Sc$_{2}$ZnAl$_{3}$ (space group P6$_{3}$/mmc, no. 194) | DFT-r2SCAN | a-axis length 5.345 angstrom | length of lattice vector c 8.528 angstrom | theoretical density 3.718 g/cm^3 | mean nearest-neighbour (NN) spacing 2.779 angstrom
stage-1 rubidium graphite | DFT-PBEsol | a-axis length 4.954 angstrom | unit-cell parameter b 8.581 angstrom | length of lattice vector c 22.267 angstrom; vs measured: a = 4.95, c = 22.78 Å (on the paper's own axes)
Ca$_{4}$OCl$_{6}$ (space group P6$_{3}$mc, no. 186), substitutional S on the O site (S$_{\mathrm{O}}$), 1 of 4 replaced | DFT-r2SCAN | a-axis length 9.204 angstrom | length of lattice vector c 6.874 angstrom | average distance from the dopant site to its 4 nearest neighbors 2.556 angstrom | relative change in volume per atom 3.688 %
tetragonal SrTiO3 (space group I4/mcm), Y substituting for Sr, 1 in 8 | DFT-r2SCAN | a-axis length 5.487 angstrom | length of lattice vector c 7.854 angstrom | average distance from the dopant site to its 12 nearest neighbors 2.678 angstrom | relative change in volume per atom -0.801 %
cubic Laves phase ScNi$_{2}$, substitutional Ti on the Sc site (Ti$_{\mathrm{Sc}}$), 1 of 8 replaced | DFT-r2SCAN | a-axis length 6.829 angstrom | average distance from the dopant site to its 16 nearest neighbors 2.833 angstrom | relative change in volume per atom -1.120 %
V$_{4}$TiC$_{5}$ (space group R$\bar{3}$m, no. 166), at p = 3 GPa | DFT-r2SCAN | a-axis length 2.946 angstrom | length of lattice vector c 36.08 angstrom | theoretical density 5.727 g/cm^3 | mean nearest-neighbour (NN) spacing 2.072 angstrom | shortest center-to-vertex distance in the Ti coordination polyhedron 2.123 angstrom | distance from Ti to its farthest first-shell neighbor 2.123 angstrom
Hg$_{3}$AsS$_{4}$Br (space group P6$_{3}$mc, no. 186) | OFR2 | a-axis length 7.456 angstrom | length of lattice vector c 9.384 angstrom; vs measured: a = 7.43, c = 9.364 Å (hexagonal)
Al$_{2}$AsSb (space group C2/m, no. 12), substitutional Si on the Sb site (Si$_{\mathrm{Sb}}$), 1 of 18 replaced | DFT-PBEsol | a-axis length 6.487 angstrom | unit-cell parameter b 3.801 angstrom | length of lattice vector c 6.962 angstrom | average distance from the dopant site to its 6 nearest neighbors 2.641 angstrom | relative change in volume per atom -0.744 %
L12 FeNi$_{3}$ (space group Pm$\bar{3}$m, no. 221) | OFR2 | a-axis length 3.495 angstrom; vs measured: a = 3.555 Å (L1_2)
PtCu$_{2}$Al (space group Pmm2, no. 25) | DFT-r2SCAN | a-axis length 2.783 angstrom | unit-cell parameter b 3.501 angstrom | length of lattice vector c 5.357 angstrom | theoretical density 11.11 g/cm^3 | mean nearest-neighbour (NN) spacing 2.540 angstrom
YRuIr (space group Imma, no. 74), under biaxial strain of -3.6% in the (001) plane | DFT-r2SCAN | a-axis length 4.976 angstrom | unit-cell parameter b 5.215 angstrom | length of lattice vector c 8.038 angstrom | theoretical density 12.17 g/cm^3 | mean nearest-neighbour (NN) spacing 2.692 angstrom | shortest center-to-vertex distance in the Ru coordination polyhedron 2.488 angstrom
Na$_{2}$HSI (space group P$\bar{1}$, no. 2), substitutional Se on the S site (Se$_{\mathrm{S}}$), 1 of 6 replaced | DFT-HSE06 | a-axis length 7.205 angstrom | unit-cell parameter b 4.548 angstrom | length of lattice vector c 7.913 angstrom | mean shortest interatomic distance from the doping site 1.471 angstrom | relative change in volume per atom 1.190 %
LaAu (space group Pnma, no. 62) | vdW-DF2 | a-axis length 7.873 angstrom | unit-cell parameter b 5.057 angstrom | length of lattice vector c 6.170 angstrom; vs measured: a = 7.605 Å (single crystal, 295 K, single-crystal X-ray diffraction, on the paper's own axes)
rhombohedral CsZn2BO3Cl2 (space group R32), biaxial ε_∥ = -1%, (0001) plane | DFT-HSE06 | a-axis length 4.949 angstrom | length of lattice vector c 29.56 angstrom | theoretical density 3.126 g/cm^3 | mean nearest-neighbour (NN) spacing 1.930 angstrom | shortest center-to-vertex distance in the Cs coordination polyhedron 3.439 angstrom | distance from Cs to its farthest first-shell neighbor 3.439 angstrom
alpha-Bi2O2(SeO3) (space group Aem2) | DFT-PBEsol | a-axis length 11.327 angstrom | unit-cell parameter b 16.356 angstrom | length of lattice vector c 5.491 angstrom; vs measured: a = 11.425, b = 16.244, c = 5.487 Å (293 K, diffraction, on the paper's own axes)
Ni2B (space group I4/mcm) | DFT-r2SCAN | a-axis length 4.924 angstrom | length of lattice vector c 4.221 angstrom; vs measured: a = 4.993, c = 4.249 Å (CuAl2 type)
HfIrCuAl (space group F$\bar{4}$3m, no. 216) | DFT-r2SCAN | a-axis length 6.252 angstrom | theoretical density 12.53 g/cm^3 | mean nearest-neighbour (NN) spacing 2.707 angstrom
wurtzite-stannite Cu$_{2}$CdSiS$_{4}$, substitutional Pt on the Cd site (Pt$_{\mathrm{Cd}}$), 1 of 4 replaced | DFT-r2SCAN | a-axis length 7.596 angstrom | unit-cell parameter b 6.333 angstrom | length of lattice vector c 6.242 angstrom | average distance from the dopant site to its 4 nearest neighbors 2.404 angstrom | relative change in volume per atom -1.822 %
TiCoAgAl (space group P4mm, no. 99) | DFT-r2SCAN | a-axis length 2.848 angstrom | length of lattice vector c 7.026 angstrom | theoretical density 7.043 g/cm^3 | mean nearest-neighbour (NN) spacing 2.557 angstrom | shortest interatomic contact 2.460 angstrom
L12 Ni$_{3}$Ge (space group Pm$\bar{3}$m, no. 221), substitutional Re on the Ni site (Re$_{\mathrm{Ni}}$), 1 of 24 replaced | DFT-r2SCAN | a-axis length 3.553 angstrom | average distance from the dopant site to its 12 nearest neighbors 2.555 angstrom | relative change in volume per atom 1.783 %
RbKZnSn (space group P2$_{1}$/m, no. 11), under biaxial strain of +2.4% in the (001) plane | DFT-HSE06 | a-axis length 6.961 angstrom | unit-cell parameter b 6.653 angstrom | length of lattice vector c 7.066 angstrom | theoretical density 3.280 g/cm^3 | mean nearest-neighbour (NN) spacing 3.197 angstrom | shortest center-to-vertex distance in the Rb coordination polyhedron 3.815 angstrom
wurtzite beryllium selenide | DFT-r2SCAN | a-axis length 3.643 angstrom | length of lattice vector c 6.010 angstrom | theoretical density 4.231 g/cm^3 | mean nearest-neighbour (NN) spacing 2.236 angstrom | shortest center-to-vertex distance in the Se coordination polyhedron 2.236 angstrom | distance from Se to its farthest first-shell neighbor 2.246 angstrom; vs measured: BeSe (sphalerite, F-43m): density 4.315 g/cm³
tin(IV) selenide (SnSe$_{2}$) (space group R$\bar{3}$m, no. 166) | r2SCAN+D3(BJ) | a-axis length 3.823 angstrom | length of lattice vector c 19.00 angstrom | theoretical density 5.730 g/cm^3 | mean nearest-neighbour (NN) spacing 2.710 angstrom | average distance from Sn to its 6 nearest neighbors 2.710 angstrom; vs measured: SnSe2 (trigonal, P-3m1): density 6.01 g/cm³
Ni$_{2}$InSn$_{2}$, film with its surfaces parallel to the (100) planes, ~9 Å thick ({100} of the parent tetragonal lattice) | DFT-PBEsol | a-axis length 4.436 angstrom | unit-cell parameter b 9.156 angstrom | mean nearest-neighbour (NN) spacing 2.590 angstrom | distance between the outermost atomic planes 6.967 angstrom
InAlN$_{2}$ (space group P3m1, no. 156), under biaxial strain of +1% in the (11$\bar{2}$0) plane | DFT-r2SCAN | a-axis length 3.328 angstrom | length of lattice vector c 5.511 angstrom | theoretical density 5.382 g/cm^3 | mean nearest-neighbour (NN) spacing 1.958 angstrom | shortest center-to-vertex distance in the In coordination polyhedron 2.106 angstrom | distance from In to its farthest first-shell neighbor 2.200 angstrom
lead zirconate titanate 50/50 (Pb$_{2}$ZrTiO$_{6}$) (space group Cm, no. 8) | DFT-HSE06 | a-axis length 5.969 angstrom | unit-cell parameter b 5.796 angstrom | length of lattice vector c 7.957 angstrom | theoretical density 7.835 g/cm^3 | mean nearest-neighbour (NN) spacing 2.005 angstrom | β (conventional cell) 90.46 degrees
gadolinium lithium fluoride (LiGdF$_{4}$) (space group I4$_{1}$/a, no. 88) | r2SCAN+rVV10 | a-axis length 5.178 angstrom | length of lattice vector c 10.931 angstrom
AgPd(IO$_{3}$)$_{3}$ (space group P$\bar{1}$, no. 2) | BLYP (remark: it relaxed far from the starting structure) | a-axis length 7.789 angstrom | unit-cell parameter b 9.141 angstrom | length of lattice vector c 8.539 angstrom | α 65.21 degrees | β 81.16 degrees | unit cell angle ∠(a, b) 88.10 degrees
Cu$_{2}$Al$_{2}$STe$_{3}$ (space group C2, no. 5), substitutional Br on the Te site (Br$_{\mathrm{Te}}$) (site 1 of 2), 1 of 12 replaced | DFT-r2SCAN | a-axis length 12.86 angstrom | unit-cell parameter b 5.853 angstrom | length of lattice vector c 5.915 angstrom | average distance from the dopant site to its 4 nearest neighbors 2.870 angstrom | relative change in volume per atom 0.639 %
YPt$_{2}$Sn (space group P6$_{3}$/mmc, no. 194) | DFT-r2SCAN | a-axis length 4.530 angstrom | length of lattice vector c 9.093 angstrom | theoretical density 12.29 g/cm^3 | mean nearest-neighbour (NN) spacing 2.802 angstrom
HfTaPt$_{10}$ (space group C2/m, no. 12), under biaxial strain of -2% in the (001) plane | DFT-r2SCAN | a-axis length 7.738 angstrom | unit-cell parameter b 7.880 angstrom | length of lattice vector c 6.387 angstrom | theoretical density 20.67 g/cm^3 | mean nearest-neighbour (NN) spacing 2.737 angstrom | shortest center-to-vertex distance in the Pt coordination polyhedron 2.716 angstrom
MgCd$_{2}$Hg$_{2}$Se$_{5}$ (space group I$\bar{4}$m2, no. 119), under biaxial strain of +0.8% in the (001) plane | DFT-HSE06 | a-axis length 4.369 angstrom | length of lattice vector c 30.18 angstrom | theoretical density 6.027 g/cm^3 | mean nearest-neighbour (NN) spacing 2.646 angstrom | shortest center-to-vertex distance in the Cd coordination polyhedron 2.665 angstrom | distance from Cd to its farthest first-shell neighbor 2.668 angstrom